r2SCAN+U predicts that alpha-Mn3O4 has a heat of formation of -2.1 eV per atom. In experiments on it, the formation enthalpy is -328 kcal/mol.

r2SCAN+rVV10 with HSE06 band edges gives S on F's site in AgC6F5 (Cmcm) (site 8g at 0.24 0.4 0.25) an E_c − ε(1+/0) of 3.91 eV, an ε(0/1-) − E_v of 1.74 eV and an E_c − ε(0/1-) of 2.26 eV.

r2SCAN+rVV10 predicts that D03 LaMg3(100) on a hexagonal niobium diboride (0001) substrate, lattice match 4 has a work of interfacial separation of 3.19 J/m^2, a shortest distance across the interface of 2.43 Å and a work function of the film minus that of the substrate of -3.26 eV.

r2SCAN+U+rVV10 gives Co5CrO12 (#2) a ratio of bulk to shear moduli (K/G) of 1.81, a longitudinal acoustic velocity of 5.24 km s⁻¹, a transverse wave speed c_T of 2.96 km s⁻¹, an average acoustic velocity of 3.29 km s⁻¹, a Debye temperature of 455 K and a minimum lattice thermal conductivity of 1.3 W/(m·K).

r2SCAN + SOC predicts that holes in HgSnS (Cmcm) (remark: The undoped crystal's own electrons and holes change the coefficient by 10 μV/K or more up to 10²⁰ per cm³ at 300 K, up to 10²⁰ at 600 K and up to 10²⁰ at 900 K, and the second set's often at heavier doping and lower temperature too. Those values, of which some even have their sign reversed, hang on the overlap, and on giving electrons and holes the same relaxation time. r2SCAN can close a real gap. HSE06 gives these bands no gap) has a Seebeck coefficient (1e+18 cm⁻³ doping, 600 K) of -15 uV/K, a Seebeck coefficient (1e+19 cm⁻³ doping, 600 K) of -14 uV/K, a Seebeck coefficient (1e+20 cm⁻³ doping, 600 K) of -3 uV/K and a Seebeck coefficient (1e+21 cm⁻³ doping, 600 K) of 33 uV/K.

r2SCAN meta-GGA predicts that BeGa2S4 (#121) has an energy above hull (E_hull) of 0.0 meV per atom, a cohesive energy of the solid of 3.99 eV per atom and a crystallographic density D_x of 3.40 g/cm3.

DFT-LDA gives VCrB4 (#47) a density of states within about 0.4 eV of the Fermi energy of 0.569 states/eV per atom and a largest local spin magnetic moment μ_spin of 0.000 μ_B.

r2SCAN+U gives trirutile LiV2F6 an average Bader volume of Li of 3.0 Å³, an average Bader volume of V of 8.9 Å³ and an average Bader volume of F of 13.4 Å³.

r2SCAN+rVV10 predicts that LaGeP2 (#1) has a crystallographic density D_x of 5.08 g/cm3, an E_hull (compound itself excluded from the hull) of 58 meV per atom and a cohesive energy of the solid of 4.75 eV per atom.

r2SCAN+U gives Y2NiCoO6 (R-3) a hole effective mass in the ab plane of 0.69 m₀ and a hole mass parallel to the c-axis of 1.0 m₀.

r2SCAN+rVV10 shifted to the HSE06 gap predicts that K2PdCl4 (P4/mmm) has a long-wavelength index of refraction of 1.73, a high-frequency dielectric constant ε_∞ of 2.99, a real part of the complex refractive index at 589 nm of 1.77, a birefringence Δn at long wavelengths of 0.199, an optical anisotropy Δn (589 nm) of 0.229 and an Abbe coefficient of 26. In experiments on it, the refractive index is 1.715 (at 589 nm, in the basal plane).

DFT-LDA predicts that Mg2CoZn2Cd (#12) has a net magnetization of 0.0 μB per atom.

r2SCAN meta-GGA gives LuMn4Be10SiAs9 (#8) a maximum on-site magnetic moment of 4.34 μ_B, a μ_0M_s of 0.00 T and a FM stabilisation energy against the most favourable competing order of -46 meV per magnetic atom.

r2SCAN+rVV10 with HSE06 band edges gives monolayer TiS3 on Sc(10-10) (remark: the sheet didn't stay whole; this method failed a lab check: a barrier's change between two contacts, against spectra) an n-type SBH of 0.0614 eV and a p-type SBH of 1.05 eV.

r2SCAN meta-GGA gives ordered Sr0.5Ca1.5Sn (#26) an average high-frequency dielectric constant ε_∞ of 13.58.

DFT (PBEsol) predicts that TiHfCN (I-4m2) has a C33 of 559.9 GPa, a C44 of 177.9 GPa, a VRH Poisson's ratio of 0.202, a polycrystalline P-wave velocity of 7.423 km s⁻¹, a transverse elastic wave velocity in the polycrystal of 4.539 km s⁻¹ and a Debye temperature Θ_D from the average sound velocity of 674.5 K. Measurements on TiHfCN (alloy, Fm-3m) find a Poisson's ratio of 0.21 (sound velocity).

r2SCAN meta-GGA predicts that ordered Sn0.5Ge0.5O2 (#65) has a rate of change of the band gap with pressure of 52.4 meV/GPa, a theoretical slope of E_g versus the natural logarithm of volume of -11.8 eV, a theoretical volume deformation potential of the minimum direct band gap of -11.8 eV and an inverse volume compressibility of 226 GPa.

r2SCAN+U predicts that CuMoF6 (#139) has an energy above hull (E_hull) of 38 meV per atom and a crystallographic density D_x of 3.63 g/cm3.

r2SCAN meta-GGA gives ScHf2N3(20-23) (#186) a surface energy γ of 2.3 J/m^2.

r2SCAN meta-GGA gives ZrPt2In7 (I4/mmm) an unscreened Drude plasma energy of 5.13 eV, a lowest of the three principal unscreened plasma energies of 3.61 eV, a lowest-energy plasmon of 12.56 eV, a solar absorptance at zero transmittance of 39 %, a visible light transmittance of a 10 nm film of 16 % and a hyperbolic spectral bandwidth Δ(ħω) of 0.00 eV.

r2SCAN meta-GGA gives Cu2BeSiSe4 (#82) a lowest energy change on exchanging the positions of two dissimilar atoms of 0.50 eV.

DFT (PBEsol) predicts that In3GaAl2Sb6 (#115) has a Debye temperature Θ_D from the average sound velocity of 227.4 K.

r2SCAN meta-GGA gives LaY14Sc (#123) a La local moment of -0.04 μ_B and a Sc local moment of 0.72 μ_B.

r2SCAN meta-GGA gives SrCuGa3 (#63) a stiffness coefficient c44 of 43.5 GPa, a stiffness coefficient c55 of 51.4 GPa and a stiffness coefficient c66 of 47.3 GPa.